| formula | symmetry | system | functional | remark | result | experimental value |
|---|---|---|---|---|---|---|
| Al1 H2 S4 Sc1 | P1, #1 | - | HSE06 | - | theoretical E<sub>g</sub> (direct) 3.60 eV | - |
| As3 Ga4 Sb1 | Pmn2<sub>1</sub>, #31 | - | HSE06 | - | theoretical bandgap energy 1.1 eV | GaAs0.75Sb0.25 (alloy, F-43m): band gap 1.08 eV (film, 300 K, photoemission) |
| Cs1 F4 Mo1 | P4/mmm, #123 | - | r2SCAN+U | - | magnetic moment 0.0 μB per atom | - |
| F6 Li2 Rb1 Y1 | Pmma, #51 | - | r2SCAN | - | formation enthalpy -3.6 eV/atom | - |
| α′-Ag<sub>3</sub>In | Pm-3m, #221 | - | PBEsol | - | unit-cell edge length a 4.138 Å; theoretical density 10.27 g/cm^3; average nearest-neighbor distance ⟨d<sub>NN</sub>⟩ 2.926 Å | a = 4.144 Å (diffraction) |
| Hf1 N1 Sc2 | P6<sub>3</sub>/mmc, #194 | - | r2SCAN | - | ρ(300 K) for 8 nm × 8 nm wire from r2SCAN 145.9 μΩ cm | - |
| SiF4 | I-43m | - | CCSD(T) | - | E<sub>latt</sub> from CCSD(T) 28.3 kJ mol⁻¹ | - |
| hafnium oxide (HfO<sub>2</sub>) | Pca2<sub>1</sub>, #29 | - | r2SCAN | - | formation enthalpy -3.8 eV/atom | HfO2 (P21/c): formation enthalpy -3.955 eV/atom (298 K, Barin thermochemical tables) |
| calcium hydride fluoride (CaHF) | P4/nmm, #129 | - | r2SCAN | - | cell volume per atom 13 A^3/atom | - |
| Co4 Mn1 Y1 | P6<sub>3</sub>mc, #186 | - | r2SCAN | - | formation enthalpy -0.1 eV/atom | - |
| zirconium monoarsenide (ZrAs) | P6<sub>3</sub>/mmc, #194 | - | r2SCAN | - | electron-phonon resistivity at 300 K 46 μΩ cm | - |
| SnGeSiN4 | - | (100) film, about 14 Å thick (on the ordered crystal's own axes) | HSE06 | doubtful: the gap is so narrow that the bands may be crossed or inverted | theoretical smallest direct gap 0.130 eV | - |
| rhombohedral BiAlO<sub>3</sub> | - | - | at 0 K, r2SCAN | - | maximum r<sub>ij</sub>^S 21.15 pm/V; largest n³r at constant strain 265.6 pm/V; clamped (n³r/ε)_max with ε along the field 6.42 pm/V | - |
| zinc-blende GaSb | F-43m | - | PBEsol | - | theoretical density 5.563 g/cm^3; average nearest-neighbor distance ⟨d<sub>NN</sub>⟩ 2.648 Å; unit-cell edge length a 6.115 Å; mean Sb-site bond distance (CN = 4) 2.648 Å | density 5.619 g/cm³ (sphalerite), a = 6.095 Å (sphalerite, 298 K) |
| Ba1 Nb2 Se6 W1 | P-62m, #189 | - | r2SCAN+rVV10 | - | magnetic moment 0.0 μB per atom | - |
| face-centered cubic rhenium | - | - | LDA | - | Hill-averaged Poisson ratio 0.284; polycrystalline longitudinal sound velocity 5.641 km s⁻¹; polycrystalline shear wave velocity 3.099 km s⁻¹; Debye temperature Θ<sub>D</sub> from the average sound velocity 422.9 K | Re (P63/mmc): Poisson's ratio 0.29 (single crystal, Hill average of measured single-crystal constants), Debye temperature 430 K (low-temperature value); Re (hcp, P63/mmc): longitudinal speed of sound 5360 m/s (293 K), transverse speed of sound 2930 m/s |
| Li2AgBi | F-43m | - | PBE | - | theoretical density 6.85 g/cm^3; energy relative to the most stable decomposition products 3 meV atom⁻¹; crystal binding energy relative to isolated atoms 2.43 eV/atom; density of states at the Fermi level 0.06 per eV per atom | - |
| FeGa2 | I4/mmm | - | r2SCAN | - | cell volume per atom 16 A^3/atom | - |
| Ca5 P8 | C2/m, #12 | - | G0W0 from r2SCAN | - | lowest direct E<sub>g</sub>^QP (G0W0 from r2SCAN) 2.18 eV; offset of the smallest direct gap above the band gap in G0W0 starting from r2SCAN 0.05 eV | - |
| Ir1 Yb1 | Pm-3m, #221 | - | PBE | - | elastic shear modulus 35.3 GPa; Young's modulus 96 GPa | - |
| Ca1 I2 Sb1 | P-3m1, #164 | - | HSE06 | - | theoretical E<sub>g</sub> (direct) 1.24 eV | - |
| F3 O1 Ru1 | C2, #5 | - | r2SCAN | - | cell volume per atom 12 A^3/atom | - |
| beryllium fluoride (BeF<sub>2</sub>) | P6<sub>2</sub>22, #180 | - | PBE | - | theoretical smallest direct gap 8.009 eV | - |
| Al8 Mn1 Ti4 | Cmmm, #65 | - | r2SCAN | - | maximum local magnetic moment 2.42 μB; volume magnetization μ<sub>0M</sub> 0.11 T; magnitude of the spin polarisation P at the Fermi energy 13 %; FM stabilisation energy against the most favourable competing order 4.2 meV per magnetic atom | - |